Calculated properties

r²SCAN predicts that tetragonal AlGaCu2S4 (I-4) has a K/μ of 2.25, a longitudinal wave velocity of 5.92 km s⁻¹, a shear sound velocity of 3.13 km s⁻¹, an average elastic wave velocity vm of 3.50 km s⁻¹, a ΘD of 394 K and a minimum phonon thermal conductivity of 0.97 W/m·K.
r²SCAN gives tetragonal Pt9Mn2Ta (P4/mmm) an elastic modulus c11 of 338 GPa, an elastic modulus c12 of 196 GPa, an elastic modulus c13 of 194 GPa, an elastic modulus c33 of 331 GPa, an elastic modulus c44 of 119 GPa and an elastic modulus c66 of 123 GPa.
r²SCAN+rVV10 predicts that Cs2NaCmBr6 (Fm-3m) has a formation energy relative to the convex hull of 0.0 meV/atom, a cohesion energy of 3.62 eV atom⁻¹, a mass per unit volume of 4.65 g/cm³, a total magnetization of 7 μB per formula unit and a ΔHf (incl. SOC) of -2.040 eV atom⁻¹.
r²SCAN predicts that MgPt5Au2 (I4/mmm) has a principal EFG component Vzz at the Mg site of -0.31 ×10²¹ V/m², a Mg quadrupolar asymmetry parameter ηQ of 0.00, an absolute value of the nuclear quadrupole coupling constant of magnesium of 1.51 MHz and a highest Mg NQR frequency of 0.453 MHz.
r²SCAN gives post-aragonite strontium carbonate a me* along c of 2.4 m_0, a me* along a of 2.9 m_0 and an electron effective mass along b of 3.3 m_0.
r²SCAN with HSE06 band edges predicts that C replacing P in γ-manganese tetraphosphide (at (0.29, 0.06, 0.52), Wyckoff 4a) has a ZPL position for hole capture by a center of charge -1 of 1.03 eV, an E_rel (h⁺ capture at q = -1) of 0.14 eV, an average phonon energy ⟨ħω⟩ for hole trapping at a defect of charge -1 of 49 meV, a S (Huang–Rhys, lower bound) for h⁺ capture at q = -1 of 3.0, a classical barrier height Eb for nonradiative h⁺ capture at q = -1 of 1.37 eV and a photoluminescence peak energy for radiative recombination of a valence-band hole with the defect in charge state -1 of 0.89 eV.
GGA-PBEsol predicts that tetragonal AlZn2Hf5 (I4/mmm) (lattice fixed to that of Ti5Zn2Al) has a computed E_gap of 0.00 eV.
r²SCAN gives tetragonal InIr4Ti5 (P4/mmm) a mean Bader effective charge QB of Ti of 1.43 e, a mean Bader effective charge QB of Ir of -1.58 e and a mean Bader effective charge QB of In of -0.82 e.
r²SCAN+rVV10 gives KLaPuCl6 (P-31c) an electron DOS effective mass of 15 m_0, a conduction band effective density of states Nc at 300 K of 1.5e+21 per cm³, a splitting between the lowest CB and the next like-spin CB of 0.00 eV, an energy offset to the CBM of the other spin channel of 0.14 eV, a mdh* of 25 m_0 and a hole effective density of states (Nv) at 300 K of 3.2e+21 per cm³.
r²SCAN predicts that Na2Li6PtO6 (R-3) has a mh (∥ ab) of 4.0 m_0 and a c-axis hole mass mh,c of 2.8 m_0.
r²SCAN+rVV10 predicts that CsRbBrCl (F-43m) has an enthalpy of formation of -2.15 eV atom⁻¹.
r²SCAN+rVV10 gives Y3Au3Sb4 (I-43d) a total magnetic moment per atom of 0.00 μB/atom.
HSE predicts that monoclinic Ga2TeSe (Cm) has a computed E_gap of 1.26 eV. Measurements on GaTe0.5Se0.5 (alloy, monoclinic, C2/m) find a band gap of 1.8 eV (nanostructure, photoluminescence).
HISS+SOC predicts that trigonal Zr3TiSSe7 (P3m1) (under biaxial strain of -0.5% in the (0001) plane) has a computed direct gap Eg,dir of 1.031 eV.
r²SCAN gives Ti replacing Ge in stannite-type CZGeSe (sublattice concentration 1/4) a substitutional energy of -2.26 eV.
r²SCAN+rVV10 predicts that rhombohedral Mg3LaAs3 (R-3) (remark: without LO-TO splitting) has an ω_max(Γ) of 310 1/cm.
rev-vdW-DF2 gives trigonal Al2Ga6Se5S3 (P3m1) (under biaxial strain of -1.5% in the (0001) plane) a direction-averaged hole mass mh (harmonic mean) of 0.437 m_0, an E_strained − E_unstrained of 4.303 meV/atom and an average in-plane normal stress (+ tensile, − compressive) of -1.881 GPa.
r²SCAN with HSE06 band edges gives the O self-interstitial in orthorhombic Al2Ba2O5 (Imma) (remark: further charges may be stable; The perfect crystal gains by a distortion that a defect or a carrier set off in another calculation, so it is probably unstable at 0 K, and these numbers are for the undistorted form) a (−/2−) thermodynamic transition level above the valence band edge of 1.54 eV and a (−/2−) thermodynamic transition level below the conduction band edge of 2.62 eV.
r²SCAN predicts that orthorhombic BiIn3Ti12 (Pmmm) has an enthalpy of formation of -0.19 eV atom⁻¹.
r²SCAN with spin–orbit coupling gives orthorhombic Bi2Ba2O7 (Imma) (remark: The undoped crystal's own electrons and holes change the coefficient by 10 μV/K or more up to 10¹⁸ per cm³ at 600 K and up to 10²⁰ at 900 K, and the second set's often at heavier doping and lower temperature too. Those values, of which some even have their sign reversed, hang on the gap, and on giving electrons and holes the same relaxation time. r2SCAN usually makes a gap too narrow. HSE06 gives these bands a gap of 1.47 eV) an intrinsic Seebeck coefficient at 600 K with DOS scattering of -513 μV/K and an intrinsic Seebeck coefficient at 900 K with DOS scattering of -340 μV/K.
r²SCAN+rVV10 shifted to the HSE06 gap predicts that triclinic C25H24AgN8O3P (P1) has a direct optical absorption onset E_onset at 1 μm⁻¹ of 4.52 eV, a computed absorption onset relative to the band gap of 0.03 eV, a direct optical absorption onset E_onset at 10 μm⁻¹ of 4.52 eV, an α at 589 nm (direct transitions only) of 0.00 per μm and a limiting efficiency of a 0.5-micrometre-thick solar cell based on the direct absorption spectrum of 0.0 %.
GGA-PBEsol predicts that rhombohedral AlCrF6 (R-3) has a lowest optical-branch frequency at the BZ center (negative for an imaginary mode) of 122.3 1/cm.
r²SCAN+U predicts that trigonal FeMn2Sr3O9 (P-3m1) has a compression modulus of 172 GPa.
r²SCAN gives monoclinic Ta2HfScC4 (P2/m) a computed Eg^SOC of 0.00 eV.